With r2SCAN, we obtain for cubic SnO₂ (Pa3̄) a volume of 11.1 Å³ per atom. Experimentally, SnO2 (P42/mnm) has a volume of 11.92 Å³/atom (diffraction).
Calculations on HfCu6Ga6 (Immm) with r2SCAN yield a nearest neighbours (Cu–Cu) of 2.48 Å, a nearest neighbours (Cu–Ga) of 2.48 Å, a nearest neighbours (Ga–Ga) of 2.55 Å and a nearest neighbours (Hf–Ga) of 2.86 Å.
Calculations on 155Gd Mössbauer spectroscopy of FrGdZnTe₃ (francium gadolinium zinc telluride) (Cmcm) with r²SCAN+rVV10 yield an isomer shift against a source in SmPd3 (Gd) of 0.54 mm/s, a quadrupole coupling (Gd) of 2.23 mm/s, a field gradient Vzz (Gd) of 5.07 ×10²¹ V/m² and a field gradient's asymmetry (Gd) of 0.23.
With r2SCAN, we obtain for Na₂SiAs₂ (Ibam) an elastic constant (C11) of 38.3 GPa, an elastic constant (C12) of 34.5 GPa, an elastic constant (C13) of 13.4 GPa, an elastic constant (C22) of 50.8 GPa, an elastic constant (C23) of 8.9 GPa and an elastic constant (C33) of 69.1 GPa.
With HSE06 with spin–orbit coupling, we obtain for holes in half-Heusler AlLiGe a highest power factor over relaxation time (with a coefficient of at least 100 microvolt per K, 300 K) of 10 ×10¹⁰ W/(m K² s).
Calculations on RbV₅Se₈ (rubidium vanadium selenide) (C2/m) with r2SCAN yield a states at the Fermi level per eV per atom of its element (V 3d) of 0.39 and a states at the Fermi level per eV per atom of its element (Se 4p) of 0.081.
With r²SCAN with spin–orbit coupling, we obtain for CdAg₂Br₂Cl₂ (Pmn2₁) a valence spin splitting of 0.00 meV, a valence spin splitting coefficient α of 0.07 eV Å, a conduction spin splitting of 0.00 meV and a conduction spin splitting coefficient α of 0.05 eV Å.
With r2SCAN, we obtain for beta-Mo₂HfO₈ a vibrational free energy (50 K) of 75 meV/atom, a vibrational free energy (100 K) of 73 meV/atom, a vibrational free energy (200 K) of 64 meV/atom, a vibrational free energy (298 K) of 47 meV/atom, a vibrational free energy (600 K) of -37 meV/atom and a vibrational free energy (1000 K) of -203 meV/atom.